{"compound": "gugiaite (Ca2BeSi2O7)", "method": "r2SCAN", "E_f [eV/atom]": -3.2}
{"compound": "lithium iron(III) oxide (LiFeO2)", "space_group": "P41212", "method": "r2SCAN+U", "E_f [eV/atom]": -1.9, "experiment": "LiFeO2 (alloy, Fm-3m): formation enthalpy = -750.7 kJ/mol (solution calorimetry)"}